YTiSi [P4/nmm, tetragonal] | PBEsol | min. optical phonon freq. at Γ (imag. as negative): 128.9 cm⁻¹
Cu2InAlS4 [I-42m], -4.5% uniaxial strain along [001] | PBEsol | min. optical phonon freq. at Γ (imag. as negative): 65.71 cm⁻¹
alpha-ZnP$_2$, ε = -2.25% along [001], all other strain components zero | r2SCAN | min. optical phonon freq. at Γ (imag. as negative): 60.36 cm⁻¹ | mean electronic dielectric constant ε$_∞$: 9.081 | orientationally averaged refractive index in the long-wavelength limit: 3.014; vs observed: unstrained ZnP2 (P41212): refractive index = 3.28 (single crystal, at 632.8 nm, in the basal plane, 293 K)
V2SiSb3 [P-4m2] | SevenNet-l3i5 (machine-learned potential) | min. optical phonon freq. at Γ (imag. as negative): 80.50 cm⁻¹
CsClF$_6$ [R$\bar{3}$m, rhombohedral], +2% [11$\bar{2}$0] uniaxial strain | r2SCAN | min. optical phonon freq. at Γ (imag. as negative): 40.04 cm⁻¹ | mean electronic dielectric constant ε$_∞$: 2.310 | orientationally averaged refractive index in the long-wavelength limit: 1.520
Ta$_2$Mo [Cmcm, orthorhombic] | EAM (force field) | min. optical phonon freq. at Γ (imag. as negative): 78.27 cm⁻¹
F [Fmmm, orthorhombic], under 2 GPa pressure | rVV10 | min. optical phonon freq. at Γ (imag. as negative): -63.39 cm⁻¹
Cs$_2$NaInH$_6$ [Fm$\bar{3}$m, cubic], under 4.5 GPa pressure | PBEsol+D3(BJ)-ATM | min. optical phonon freq. at Γ (imag. as negative): 95.84 cm⁻¹ | mean electronic dielectric constant ε$_∞$: 4.556 | orientationally averaged refractive index in the long-wavelength limit: 2.135 | birefringence Δn (n$_e$ − n$_o$): 0.000
LaScRhSi2 [I-4m2] | PET-MAD-S 1.6 (machine-learned potential) | min. optical phonon freq. at Γ (imag. as negative): 93.13 cm⁻¹
CsMg$_4$P$_3$ [P4/mmm, tetragonal] | PET-OMat-S (machine-learned potential) | min. optical phonon freq. at Γ (imag. as negative): 34.56 cm⁻¹ | isotropic average of the lattice thermal conductivity tensor at room temperature: 3.029 W/m-K | phonon thermal conductivity perpendicular to the c-axis at room temperature: 4.196 W/m-K | c-axis lattice thermal conductivity at room temperature: 0.695 W/m-K | average κ$_L$ at room temperature (isotopically pure): 3.075 W/m-K
LaFeAl4Ge2 [R-3m] | SevenNet-l3i5 (machine-learned potential) | min. optical phonon freq. at Γ (imag. as negative): 63.75 cm⁻¹
CaZn$_2$GaSi [I4mm, tetragonal], using the SrZn$_2$GaSi cell parameters | r2SCAN | min. optical phonon freq. at Γ (imag. as negative): 73.03 cm⁻¹
CsRb$_2$TaTe$_4$ [I$\bar{4}$2m, tetragonal] | r2SCAN+D3(BJ) | min. optical phonon freq. at Γ (imag. as negative): 34.20 cm⁻¹ | mean electronic dielectric constant ε$_∞$: 4.536 | orientationally averaged refractive index in the long-wavelength limit: 2.130
Sr$_3$CaSe$_8$ [P2, monoclinic], +0.8% [001] uniaxial strain | PBEsol | min. optical phonon freq. at Γ (imag. as negative): 49.98 cm⁻¹
W$_3$Al$_4$ [I4/mmm, tetragonal] | r2SCAN | min. optical phonon freq. at Γ (imag. as negative): 95.08 cm⁻¹
Mn$_3$Al$_2$Ge [Cmmm, orthorhombic] | PBEsol | min. optical phonon freq. at Γ (imag. as negative): 172.9 cm⁻¹
NbCu$_2$ [Immm, orthorhombic] | r2SCAN | min. optical phonon freq. at Γ (imag. as negative): 125.7 cm⁻¹
wurtzite-derived Mg2SbN3 [Cmc21] | PBEsol | min. optical phonon freq. at Γ (imag. as negative): 132.8 cm⁻¹ | isotropic average of the lattice thermal conductivity tensor at room temperature: 35.55 W/m-K | average κ$_L$ at room temperature (isotopically pure): 36.82 W/m-K
Sc$_3$GaAl$_2$N$_6$ [P$\bar{3}$m1, trigonal] | PET-OMAD-S (machine-learned potential) | min. optical phonon freq. at Γ (imag. as negative): 96.07 cm⁻¹ | isotropic average of the lattice thermal conductivity tensor at room temperature: 11.64 W/m-K | phonon thermal conductivity perpendicular to the c-axis at room temperature: 12.75 W/m-K | c-axis lattice thermal conductivity at room temperature: 9.419 W/m-K | average κ$_L$ at room temperature (isotopically pure): 11.68 W/m-K
S$_2$As$_2$O$_9$ [P2$_1$/c, monoclinic], under 1.5 GPa pressure | MACE-MPA-0+D3(BJ) (machine-learned potential) | min. optical phonon freq. at Γ (imag. as negative): 34.65 cm⁻¹
Al$_2$TeS [P4/mmm, tetragonal] | PBEsol | min. optical phonon freq. at Γ (imag. as negative): -185.2 cm⁻¹
Al$_2$PSb [C2/m, monoclinic] | HSE12s | min. optical phonon freq. at Γ (imag. as negative): 107.1 cm⁻¹
Rb$_2$YH$_5$ [I4mm, tetragonal] | PBEsol | min. optical phonon freq. at Γ (imag. as negative): -137.6 cm⁻¹ | mean electronic dielectric constant ε$_∞$: 2.197 | orientationally averaged refractive index in the long-wavelength limit: 1.482 | birefringence Δn (n$_e$ − n$_o$): -0.061
Ag$_2$Cu$_2$TiTe$_4$ [I$\bar{4}$2m, tetragonal], biaxial ε$_∥$ = -1.5%, (001) plane | PET-MAD-S 1.6 (machine-learned potential) | min. optical phonon freq. at Γ (imag. as negative): 41.78 cm⁻¹
NaYO$_2$ [P6$_3$/mmc, hexagonal], -2% [11$\bar{2}$0] uniaxial strain | PBEsol | min. optical phonon freq. at Γ (imag. as negative): 34.98 cm⁻¹ | mean electronic dielectric constant ε$_∞$: 3.621 | orientationally averaged refractive index in the long-wavelength limit: 1.903
SrGaH$_5$ [F$\bar{4}$3m, cubic], using the BaGaH$_5$ cell parameters | PET-OMAD-S+D3(BJ) (machine-learned potential) | min. optical phonon freq. at Γ (imag. as negative): -421.4 cm⁻¹
LiO$_2$Cl [Cmcm, orthorhombic], under 2 GPa pressure | LDA | min. optical phonon freq. at Γ (imag. as negative): 67.86 cm⁻¹
PdAg5 [Cmmm], +2.4% biaxial strain in the (100) plane | PBEsol | min. optical phonon freq. at Γ (imag. as negative): 87.31 cm⁻¹
Ga2B2N3As [Cm] | PBEsol | min. optical phonon freq. at Γ (imag. as negative): -205.4 cm⁻¹
NbSi [Pnma, orthorhombic] | PBEsol | min. optical phonon freq. at Γ (imag. as negative): 132.5 cm⁻¹
In$_4$SbP$_3$ [Cm, monoclinic] | SevenNet-0 (machine-learned potential) | min. optical phonon freq. at Γ (imag. as negative): 46.53 cm⁻¹
Sn$_4$GeTe$_5$ [R$\bar{3}$m, rhombohedral] | optB88-vdW | min. optical phonon freq. at Γ (imag. as negative): -79.96 cm⁻¹